DFT results

formula & symmetry & functional & remark & result & expt. \\
\hline
SrAgTe$_{2}$Se$_{4}$ & I$\bar{4}$2m & r2SCAN+rVV10 & - & plasma frequency ω$_{p}$ 3.12 eV; Fermi velocity v$_{F}$ (rms) 5.95 ×10⁵ m/s; resistivity–mean free path product (ρλ) 31.7 ×10⁻¹⁶ Ω m²; ω$_{p}$,min 2.99 eV; highest plasma frequency ω$_{p}$ in any direction 3.19 eV; ρλ product along the best axis 31.4 ×10⁻¹⁶ Ω m² & - \\
EuCd2P2 & P-3m1 & DFT (r2SCAN) & - & net spin moment 1.40 μB per atom & saturation moment per atom = 1.38 μB (trigonal CaAl2Si2-type, 1.8 K, magnetometry) \\
amorphous Si$_{30}$Ca$_{5.7}$Al$_{2.3}$O$_{47.7}$N$_{14.3}$ & - & r2SCAN+rVV10 & a learned potential made the glass & volumetric mass density 2.571 g/cm3; modulus of elasticity in tension 94.710 GPa; average coordination number of the cations 4.306; average bond length 1.833 Å; formation energy E$_{f}$ -2.545 eV/atom & - \\
YSc2Au4Zn & R-3m & DFT (r2SCAN) & - & volume 19.6 Å³/atom & - \\